DFT results

orthorhombic Ba4Y2Fe2O11 (Pmc2_1) by r2SCAN+U → d_NN(Fe–O) 1.79 Å, d_NN(Y–O) 2.16 Å, d_NN(Ba–O) 2.69 Å
trigonal LaF3 (P-3c1) by r2SCAN → max. phonon frequency 452 cm⁻¹, maximum longitudinal phonon frequency at the Gamma point 452 cm⁻¹, mean vibrational frequency 231 cm⁻¹, Debye temperature from the mean phonon frequency 443 K, largest gap in the vibrational density of states (VDOS) 33 cm⁻¹, zero-point vibrational energy 43.0 meV atom⁻¹ [measured: Debye temperature 392 K (hexagonal)]
tetragonal ordered Hf0.8Zr0.2N (I4/m), (100) surface, top layer half a plane of ZrN, then HfN by r2SCAN → work function φ 2.44 eV
monoclinic KCu2IBrCl (P2_1/m) by r2SCAN+rVV10 → electric field gradient (EFG) V_zz at bromine nuclei 20.3 ×10²¹ V/m², asymmetry parameter of the electric field gradient at Br 0.50, magnitude of the Br quadrupole coupling constant 151 MHz, Br NQR frequency ν_NQR (highest line) 78.6 MHz, electric field gradient (EFG) V_zz at chlorine nuclei 8.34 ×10²¹ V/m², asymmetry parameter of the electric field gradient at Cl 0.80
CsRb2CaH5 (Immm) by an estimate of Ce³⁺'s light (r2SCAN+U ΔSCF and a learned potential's force constants, scaled to measurement) → estimated Ce³⁺ 5d→4f emission energy 1.86 eV
monoclinic V2RuRh3 (P2/m) by r2SCAN → ΔE_f -0.32 eV/atom
orthorhombic Ag2GeS3 (Cmc2_1) by r2SCAN → calculated direct gap E_g^dir 1.13 eV [measured: smallest direct gap 2.13 eV (powder, UV-vis diffuse reflectance)]
ScVRu2 (P4/mmm), (311) surface by r2SCAN → work function φ 3.48 eV
orthorhombic Y2Ni2Sn (Immm) by PBEsol + spin-orbit coupling → intraband plasma frequency Ω_p 3.6 eV, rms Fermi velocity √⟨v_F²⟩ 0.38 ×10⁶ m/s, electronic density of states N(E_F) for both spin directions 0.66 per eV per atom, electron–phonon coupling constant λ 0.38, λ_tr 0.40, energy below which phonons contribute 50% of the transport coupling constant λ_tr 14 meV
monoclinic Sr2CuIn3 (Cm) by PET-OMat-S (machine-learned potential) → volume per atom 28.1 Å3/atom
Sr4In3Si (Pmm2) by r2SCAN → volume per atom 34.1 Å3/atom
trigonal SrMg2Sb2 (P-3m1), negative charge carriers (e⁻) by HSE06 + spin-orbit coupling → S at carrier concentration 1e+18 cm⁻³ and T = 300 K -503 μV/K, S at carrier concentration 1e+19 cm⁻³ and T = 300 K -307 μV/K, S at carrier concentration 1e+20 cm⁻³ and T = 300 K -132 μV/K, S at carrier concentration 1e+21 cm⁻³ and T = 300 K -32 μV/K